Ag1 Co2 Tm5 (I4/mcm) by PBEsol+DMFT at 600 K with a fixed double counting, paramagnetic (remark: 4f levels left out; 4f moments left out) → Eg (DMFT, paramagnetic) 0.0 eV, DMFT mass enhancement 1.09, electronic specific heat coefficient γ per formula unit from dynamical mean-field theory 17.6 mJ/(mol K²), largest equal-time local moment along one axis in DMFT 1.42 Bohr magnetons, largest long-lived local moment along one axis in paramagnetic DMFT 0.11 Bohr magnetons
B6 Ta1 V3 (Amm2), spin-orbit: if heavy by the bands' velocities (r²SCAN, with PBEsol's spin-orbit correction) → unscreened plasma frequency (r2SCAN, spin-orbit corrected where applicable) 4.40 eV
Ga3 Ge1 Pd4 (R3) by r²SCAN → modulus of elasticity in shear 58.6 GPa, Young modulus 154 GPa, Poisson's ratio (μ) 0.32, calculated density 9.85 g/cm^3, bulk modulus (K) 141 GPa, universal anisotropy 0.01
Ti3Ni4Bi2Sb2 (I-42m), at 600 K by r²SCAN → cutoff frequency for 50% of the phonon heat transport 45 cm^-1, cutoff frequency for 90% of the phonon heat transport 103 cm^-1
LiSrSb (P-6m2) by HSE06 → calculated band gap Eg 0.8 eV
SrLa11 (P6/mmm) by r²SCAN → Vzz(Sr) 2.31 ×10²¹ V/m², Sr-site field-gradient asymmetry parameter 0.00, modulus of the strontium nuclear quadrupole coupling e²Qq/h 17.0 MHz, Sr NQR frequency ν_NQR (highest line) 2.83 MHz
P1 Si1 Tl1 (R3m) by r²SCAN → Hill shear modulus 36.99 GPa, Hill Young's modulus EH 93.11 GPa, single-crystal elastic constant C11 113.0 GPa, single-crystal elastic constant C12 40.47 GPa, single-crystal elastic constant C13 31.45 GPa, single-crystal elastic constant C33 147.9 GPa
Nb9 S3 Te2 (P2_1/m) by r²SCAN → Fermi-level DOS including spin-orbit effects 0.49 per eV per atom
Hf1 S6 Sn1 Ta1 (Cm) by LDA (remark: doubtful: it includes the strain energy of another functional's geometry) → E_form -1.2 eV/atom
Cs3 La1 Np2 Te6 (C2/m) by r²SCAN+rVV10 → calculated smallest direct gap 1.27 eV, calculated SOC-corrected band gap 0.86 eV
La1 Mg4 Sr1 (F-43m) by r²SCAN → La 5d orbital occupancy per atom 3.0, DOS-weighted average of E − EF over occupied La 5d states -1.01 eV, La 4f orbital occupancy per atom 0.1, DOS-weighted average of E − EF over occupied La 4f states -0.56 eV
Mn5 Nb4 Sc1 (P4/mmm) by r²SCAN → density of states at the Fermi energy 0.66 per eV per atom
As3 Ga5 S3 (Pmm2) by r²SCAN → highest phonon frequency ω_max 432 cm^-1, maximum longitudinal phonon frequency at the Gamma point 432 cm^-1, average phonon frequency ⟨ω⟩ 200 cm^-1, Debye temperature from the first moment of the phonon density of states 384 K, largest gap in the vibrational density of states (VDOS) 19 cm^-1, phonon zero-point energy EZP 37.2 meV per atom
Au3 Bi1 Ga2 (Pmmn) by r²SCAN → width of the hyperbolic frequency range 0.00 eV, interband ε2 averaged over 800–2500 nm 58
Mo1 Se3 Te1 W1 (P3m1) by r²SCAN+rVV10 → stiffness matrix element C11 180 GPa, stiffness matrix element C12 39.0 GPa, stiffness matrix element C13 11.4 GPa, stiffness matrix element C33 48.0 GPa, stiffness matrix element C44 16.5 GPa, stiffness matrix element C14 0.0 GPa
NaLi3Mg4Sb4O16 (I-42d) by r²SCAN → E_form -2.2 eV/atom
Sr3TaP4 (Pnma) by r²SCAN+rVV10 → bare plasma frequency ωpl 1.36 eV, r.m.s. Fermi speed 4.38 ×10⁵ m/s, ρ0λ product 126 ×10⁻¹⁶ Ω m², lowest free-carrier plasma energy 0.22 eV, maximum plasma frequency 2.32 eV, ρ × λ (best axis) 43.8 ×10⁻¹⁶ Ω m²
Cu2 Ga3 Ni1 Sc1 Zr2 (Amm2) by r²SCAN → CIE L* 76, colour parameter a* 1, CIELAB b* (+ yellow, − blue) -1, C* value in CIELAB color space 1
ordered Zr0.5Ti0.5O (P321) by GGA-PBEsol → longitudinal wave speed cL in a polycrystal 7.942 km/s, aggregate shear-wave velocity VS 4.525 km/s, Debye temperature derived from elastic moduli 665.0 K
α-TiCr2 by r²SCAN → cell volume per atom 13 Å3/atom; vs experiment: TiCr2 (P63/mmc): volume 14.05 Å³/atom (diffraction)
Pt3 Ta5 (Cmmm) by HSE06 → Debye temperature derived from elastic moduli 265.4 K
Ag1 Au4 Ga3 Y2 (P-4m2) by r²SCAN → imaginary part of the dielectric constant due to interband transitions at 3 eV 8.6, imaginary part of the dielectric constant due to interband transitions at 5 eV 6.9
I6 Pd1 Se2 (P-1), at 4 GPa by r²SCAN+D3(BJ) → lowest zone-centre optic mode frequency (negative when imaginary) 29.63 cm^-1
vertical GeH/BiOBr heterostructure of monolayers by r²SCAN+rVV10 with HSE06 band edges (remark: this method failed a lab check: barrier for holes) → band offset VBM(bottom layer) − VBM(top layer) -2.814 eV